monoclinic K2Sb4O11 (C2/m, No. 12) by r2SCAN -> V/N 15.6 Å^3/atom
Sr2RhGa (R3m) by r2SCAN+rVV10 -> shear modulus G 9 GPa, Young modulus 26 GPa
tetragonal La2MnAgN (P4/mmm, No. 123) by r2SCAN -> bare Drude plasma energy 3.09 eV, lowest of the three principal unscreened plasma energies 2.89 eV, position of the lowest plasmon resonance 11.33 eV, solar absorptance of an opaque sample 48 %, daylight transmission at 10 nm thickness 36 %, spectral width of the indefinite-permittivity range 0.00 eV
Sc4Hf3TaN8 (R-3m) by r2SCAN -> minimum Ta–N interatomic distance 2.21 angstrom, minimum Hf–N interatomic distance 2.23 angstrom, minimum Sc–N interatomic distance 2.25 angstrom
CuAl2B2 (P4/mbm) by PBEsol -> shear modulus G 72.8 GPa, Young modulus 190 GPa
orthorhombic Pr3Ni4Ge4 (Immm, No. 71) by r2SCAN -> number of electrons in occupied 5d states per Pr atom 2.2, barycentre of the filled part of the Pr 5d band referenced to the Fermi energy -2.34 eV, number of electrons in occupied 3d states per Ni atom 8.9, barycentre of the filled part of the Ni 3d band referenced to the Fermi energy -1.80 eV, number of electrons in occupied 4s states per Ge atom 1.4, barycentre of the filled part of the Ge 4s band referenced to the Fermi energy -8.85 eV
orthorhombic BaCaZnP2 (Cmc21, No. 36), vacant Ca site (Va_Ca) by r2SCAN+rVV10 with HSE06 band edges (remark: further charges may be stable) -> (0/+2) CTL above the VBM 0.10 eV, (0/+2) CTL below the CBM 1.10 eV, (-2/0) CTL above the VBM 0.24 eV, (-2/0) CTL below the CBM 0.95 eV
triclinic C14H28N2O8 (P-1, No. 2) by r2SCAN+rVV10 -> conduction-band density-of-states effective mass 3.5 m_0, effective density of states at the conduction band edge at 300 K 1.7e+20 per cm³, splitting between the lowest and second-lowest conduction bands 0.20 eV, effective mass (holes) 6.8 m_0, m_h* (DOS) 11 m_0, effective DOS N_v (T = 300 K) 9.7e+20 per cm³
tetragonal K3NbO4 (I-42m, No. 121) by PBEsol -> K_0 35 GPa
Sr2Zn4InGa3 (P-4m2) by r2SCAN -> intraband plasma frequency 5.76 eV, square root of the mean-square Fermi velocity 8.89 ×10⁵ m/s, ρ_0λ product 13.6 ×10⁻¹⁶ Ω m², lowest plasma frequency ω_p 5.39 eV, maximum plasma frequency 5.94 eV, ρλ along the most favorable axis 12.6 ×10⁻¹⁶ Ω m²
tetragonal YAuBi2 (P4/nmm, No. 129) by r2SCAN+rVV10 -> K_0 73 GPa
tetragonal LiNiO2 (I41/amd, No. 141) by r2SCAN -> formation energy per atom -1.54 eV per atom; vs experiment: LiNiO2 (R-3m): formation enthalpy = -593.2 kJ/mol, or -1.537 eV/atom (powder, 298 K, high-temperature oxide melt drop solution calorimetry)
Na2Ca3Cl8 (C2/m) by r2SCAN+rVV10 -> effective hole mass along a direction tilted 19° from the normal to the b–c plane 2.0 m_0, effective mass of holes in the b direction 9.0 m_0, hole band mass in a direction inclined at 19° to [001] 15 m_0
orthorhombic YScMnNiIr (Pbcm, No. 57) by r2SCAN -> formation energy per atom -0.54 eV per atom
monoclinic Ba2Ca3Sb4 (P21/c, No. 14) by r2SCAN+rVV10 -> elastic stiffness C11 63.9 GPa, elastic stiffness C12 23.8 GPa, elastic stiffness C13 24.5 GPa, elastic stiffness C22 59.7 GPa, elastic stiffness C23 18.0 GPa, elastic stiffness C33 68.7 GPa
Fm-3m Pb(111) on R-3 ZnTiO3(0001), fit 3 by r2SCAN+rVV10 (remark: this method failed a lab check: work of separation) -> ideal work of separation (W_sep) 0.742 J m-2